When BaSrZn2F8 in I-4 is calculated with DFT-r2SCAN, the isochoric specific heat at 298 K is 0.523 J/(g K). When WMo3 in Cm is calculated with DFT-r2SCAN, the formation energy is 0.0 eV/atom. We ran DFT-r2SCAN on MnIr2Ga4 in R-3m (remark: metallic, and in good metals electrons carry most of the heat) and found that its bulk over shear modulus is 2.89, its longitudinal sound speed is 4.62 km/s, its transverse sound speed is 2.25 km/s, its mean sound speed is 2.53 km/s, its Debye temperature is 304 K and its minimum lattice thermal conductivity is 0.83 W/(m K). We ran DFT-r2SCAN on Ba2Au4Ge3As in P-4m2 and found that its interband ε2 (0.5 eV) is 73, its interband ε2 (0.75 eV) is 50, its interband ε2 (1 eV) is 33, its interband ε2 (1.25 eV) is 18, its interband ε2 (1.5 eV) is 16 and its interband ε2 (2 eV) is 12. When MoZn3Ga3 in R-3m is calculated with HSEsol, the calculated band gap is 0.0 eV. When AgGaGeSe4 in I-4 is calculated with DFT-HSE06, the calculated least direct gap is 2.22 eV and the calculated band gap with spin-orbit coupling is 2.12 eV. Experimentally, Ag0.5Ga0.5Ge0.5Se2 (alloy, I-42d) has a band gap of 1.86 eV and a band gap of 1.85 eV (optical absorption). When the (11-20) surface of AuGaO2 in R-3m (ending in AuGaO2 over AuGaO2, from the bulk band edges) is calculated with DFT-r2SCAN, the surface electron affinity is 4.5 eV. When Pr2Cu2O5 in Pbam is calculated with r2SCAN+U, the volume is 12 Å³/atom. We ran r2SCAN+rVV10 on C16H18 in C2/c and found that its volume is 8 Å³/atom. When it is measured, the volume is 9.17 Å³/atom (293 K, diffraction). We ran r2SCAN+rVV10 on rock-salt HgO in Fm-3m and found that its density is 12.74 g/cm³, its energy above competing phases is 134 meV/atom, its cohesive energy is 2.11 eV/atom and its states at Fermi level is 0.30 per eV per atom. Experimentally, HgO (Pnma) has a density of 11.14 g/cm³ (293 K, red form) and a cohesive energy of 400 kJ/mol (heats of formation). We ran DFT-r2SCAN on Zr2V2C3 (001) in C2/m (outermost layer V, subsurface C) and found that its work function is 4.0 eV. When KErS2 in R-3m is calculated with r2SCAN+rVV10, the quadrupole coupling size (S) is 0.179 MHz and the highest NQR line (S) is 0.090 MHz. We ran r2SCAN+rVV10 on Si5O9(C2O4) in C2 and found that its formation energy is -2.4 eV/atom. When V3WMo in C2/m is calculated with DFT-r2SCAN, the shear modulus is 45.8 GPa, the Young's modulus is 129 GPa, the Poisson ratio is 0.41, the density is 10.1 g/cm³, the hydrostatic bulk modulus is 231 GPa and the universal anisotropy index is 2.4. When Sn2Sb2Te5 (0001) in P-3m1 is calculated with DFT-r2SCAN, the surface energy is 0.0 J/m2. When the (001) surface of Ca2Al(SO4)2ClF2·4H2O in I4/m (ending in 4 O over Ca and, on the other side, ending in F over 4 H) is calculated with DFT-r2SCAN, the mean surface energy is 0.36 J/m², the filled surface states above valence top is 0.16 eV and the mean tensile surface stress averaged over directions is 0.3 N/m. We ran r2SCAN+rVV10 on Fm-3m NdSe(100) on F-43m ScNiSb(100) and found that its shortest distance across is 2.55 Å and its interface dipole is -1.17 eV. When Cs2CrP3O10 in P21/c is calculated with r2SCAN+U, the electron mass (along c) is 20 m_e and the electron mass (along b) is 49 m_e. When a Li-on-Mg substitution (LiMg) in inverse spinel MgGa2O4 in Imma is calculated with r2SCAN with HSE06 band edges (remark: further charges may be stable), the zero phonon line (electron capture at charge 0) is 2.99 eV, the relaxation energy (electron capture at charge 0) is 1.18 eV, the mean phonon energy (electron capture at charge 0) is 58 meV, the lower bound on the Huang Rhys factor (electron capture at charge 0) is 20.3, the classical barrier to nonradiative capture (electron capture at charge 0) is 0.70 eV and the emission peak if radiative (electron capture at charge 0) is 1.81 eV. We ran DFT-r2SCAN on Ag3Te2 in Ibam and found that its mean Bader basin volume (Ag) is 19.6 Å³ and its mean Bader basin volume (Te) is 30.8 Å³. When ScW2Al4 in I4/mmm is calculated with DFT-HSE06, the calculated band gap is 0.0 eV. When Bi2CoO5 in C2/m is calculated with r2SCAN+U+rVV10 (remark: the magnetic order is undecided), the magnetic moment is 0.2 μB/atom. We ran DFT-HSE06 on CsNaPtAs2 in Cmcm and found that its calculated least direct gap is 1.18 eV, its calculated band gap with spin-orbit coupling is 0.91 eV and its calculated least direct gap with spin-orbit coupling is 1.15 eV. We ran DFT-r2SCAN on Ta3PdN in Cmcm and found that its interband ε2 (0.5 eV) is 70, its interband ε2 (0.75 eV) is 61, its interband ε2 (1 eV) is 43, its interband ε2 (1.25 eV) is 31, its interband ε2 (1.5 eV) is 30 and its interband ε2 (2 eV) is 24.